LiCaYF6 (#147) | DFT-HSE06 | calculated least direct gap 10.48 eV
Ca3SiO (#166) | DFT-HSE06 | calculated least direct gap 1.21 eV | density 2.59 g/cm³ | energy above competing phases 31 meV/atom; vs experiment: Ca3SiO (Pnma): band gap 0.87 eV (powder, diffuse reflectance)
UB2O6 (#8) | DFT-HSE06 | calculated least direct gap 4.83 eV
CuGa5Se8 (#111) | DFT-HSE06 | calculated least direct gap 1.63 eV